Within r2SCAN+rVV10, K₃ScP₂ in No. 72 (temp. 600 K) is found to have a frequency below which phonons contribute 50% of κL of 41 cm^-1 and a frequency below which phonons contribute 90% of κL of 175 cm^-1.
Within r2SCAN+rVV10, Ba2ZnZrSe5 in Cmc21 is found to have a stiffness matrix element C44 of 18.0 GPa, a stiffness matrix element C55 of 35.0 GPa and a stiffness matrix element C66 of 30.3 GPa.
NaPuO2(CO3) in P63/mmc was studied in r2SCAN+U, where its formation energy relative to the convex hull equals 13 meV/atom and its ρ equals 5.84 g/cm³.
Within r2SCAN+rVV10, Rb₃YU₂Se₆ in No. 12 is found to have a b-axis hole effective mass of 15 m₀ and a hole effective mass at 8 degrees from the crystallographic a direction of 25 m₀.
Within DFT-r2SCAN, Gd₂Ni₂Si₅Ge in No. 38 is found to have a lowest optical phonon frequency at Γ (imaginary shown as negative) of 81.01 cm^-1.
6H-zinc sulfide in No. 186 was studied in DSH, where its calculated minimum vertical band gap equals 4.061 eV. When it is measured, the band gap is 3.84 eV (6H).
Within r2SCAN+rVV10, Cs2Sn2O3 in Pnma is found to have an incompressibility of 17 GPa.
Li₂PtAu₅ in No. 139 was studied in DFT-r2SCAN, where its DOS(EF) equals 0.22 per eV per atom.
Tl₅RhO₄ in No. 12 was studied in r2SCAN+rVV10, where its cell volume per atom equals 18.7 Å^3/atom.
Within DFT-r2SCAN, Nb₄NiAs in No. 124 is found to have an EFG tensor eigenvalue Vzz for Nb of 4.21 ×10²¹ V/m², an EFG asymmetry parameter η at the Nb site of 0.58, a Nb quadrupolar coupling constant CQ (absolute value) of 32.5 MHz, a highest ν_NQR(Nb) of 5.27 MHz, an EFG tensor eigenvalue Vzz for Ni of 5.12 ×10²¹ V/m² and an EFG asymmetry parameter η at the Ni site of 0.00.
Within r2SCAN with HSE06 band edges, the Cu_Ge defect in wurtzstannite Cu₂HgGeS₄ is found to have an unpaired-spin count for q = -1 of 2.
CaCoCrWSe₆ in No. 1 was studied in DFT-r2SCAN (remark: the magnetic order is undecided), where its largest atomic magnetic moment equals 2.98 μB, its spontaneous magnetization equals 0.01 T, its abs(P(EF)) equals 18 % and its energy of the lowest non-ferromagnetic order relative to the ferromagnetic state equals -16 meV per magnetic atom.
Nb₂BS MAX phase was studied in DFT-r2SCAN, where its incompressibility equals 191 GPa.
Ti3Pt4Sb4 in I-42m was studied in DFT-r2SCAN, where its ρ equals 9.98 g/cm³, its ΔE vs. competing phases equals -138 meV/atom and its energy of cohesion equals 5.13 eV atom⁻¹.
Ru₂Ir₉Co in No. 123 (external pressure of 1.5 GPa) was studied in DFT-r2SCAN, where its net spin moment equals 0.18 μB/atom.
CuGe2P3 in Cc was studied in r2SCAN+D3(BJ)-ATM (remark: doubtful: the gap is so narrow that the bands may be inverted), where its hole effective mass mh* harmonically averaged over directions equals 0.164 m₀. Experiment gives CuGe2P3 (F-43m) a hole mass of 0.56 m_e (optical effective mass, p-type, Hall and infrared reflectivity).
La2O2(CN2) in P-3m1 was studied in DFT-r2SCAN, where its ε∞ equals 3.96, its ε_ion equals 9.17, its optical refractive index equals 1.99, its birefringence Δn equals 0.282, its R (below Eg) equals 0.110 and its electronic polarizability αe equals 13.8 Å³ per formula unit.
Interstitial Li in ZrF4 in P21/c was studied in r2SCAN with HSE06 band edges (remark: further charges may be stable), where its (+/0) CTL above the VBM equals 6.52 eV and its (+/0) CTL below the CBM equals 1.32 eV.
MoF5 in C2/m was studied in r2SCAN+rVV10, where its Mo spin moment equals 0.47 μB.
Within DFT-r2SCAN, Ce₃NiSi₃ in No. 44 is found to have a nearest-neighbour Ni–Si distance of 2.25 Å, a shortest Si–Si distance of 2.46 Å, a nearest-neighbour Ce–Ni distance of 2.96 Å and a nearest-neighbour Ce–Si distance of 3.06 Å.
Within r2SCAN+U, CsTl₂V₃F₁₂ in No. 166 is found to have a me* in the ab plane of 6.4 m₀.
MgCrAs₂O₇ in No. 14 was studied in r2SCAN+U, where its EFG tensor eigenvalue Vzz for Mg equals 0.93 ×10²¹ V/m², its EFG asymmetry parameter η at the Mg site equals 0.23, its Mg quadrupolar coupling constant CQ (absolute value) equals 4.48 MHz, its highest ν_NQR(Mg) equals 1.33 MHz, its EFG tensor eigenvalue Vzz for Cr equals -3.23 ×10²¹ V/m² and its EFG asymmetry parameter η at the Cr site equals 0.73.
ordered Na₂Se₀.₅S₀.₅ in No. 123 was studied in DFT-HSE06, where its calculated direct gap Eg^dir equals 3.20 eV and its calculated SOC-corrected band gap equals 3.11 eV.
MgGaSiN3 in Cc (+1% biaxial strain in the (001) plane) was studied in DFT-HSE06, where its longest Si bond length in the first coordination shell equals 1.773 Å and its strain component in the direction normal to (001) equals -0.614 %.
Within r2SCAN+rVV10, C₃H₁₄N₂O₁₁S₂U in No. 2 is found to have a formation energy relative to the convex hull of 71 meV/atom, an energy of cohesion of 4.41 eV atom⁻¹, a ρ of 3.12 g/cm³ and a SOC-corrected formation energy of -1.115 eV atom⁻¹.
Ag₄Mg₅Tl in No. 123 (ε_biax = +3% in the (001) plane) was studied in DFT-r2SCAN (remark: doubtful), where its total energy per atom referenced to zero strain equals 8.491 meV/atom.
Within r2SCAN+rVV10, amorphous Si56Al17Ge16Zr11 oxide (remark: a learned potential made the glass; this method failed its lab check; its conductivities tend to be low) is found to have an Allen–Feldman (AF) thermal conductivity at T = 300 K of 0.798 W/mK and a thermal diffusivity at 300 K of 0.415 mm²/s.
Within LAK, Ba3Dy2P4S16 in Pbcn is found to have a unit-cell edge length a of 19.459 Å, a b of 10.409 Å and a lattice parameter c of 12.800 Å. In the lab, it shows a = 19.112, b = 10.265, c = 12.602 Å (293 K, diffraction, on the paper's own axes).
ScIrS₃ in No. 148 was studied in r2SCAN+rVV10, where its cell volume per atom equals 18.4 Å^3/atom.
BaPd₃Zn₂ in No. 191 was studied in DFT-r2SCAN, where its average QTAIM atomic volume of Ba equals 24.6 Å^3, its average QTAIM atomic volume of Pd equals 20.5 Å^3 and its average QTAIM atomic volume of Zn equals 13.8 Å^3.
Within DFT-r2SCAN, Y₃Cu₄Zn₂ in No. 38 is found to have a nearest-neighbour Cu–Zn distance of 2.54 Å, a shortest Cu–Cu distance of 2.55 Å and a nearest-neighbour Y–Cu distance of 2.86 Å.
Within DFT-r2SCAN, SrLaIrO₆ in No. 163 is found to have a heat of formation of -2.03 eV atom⁻¹.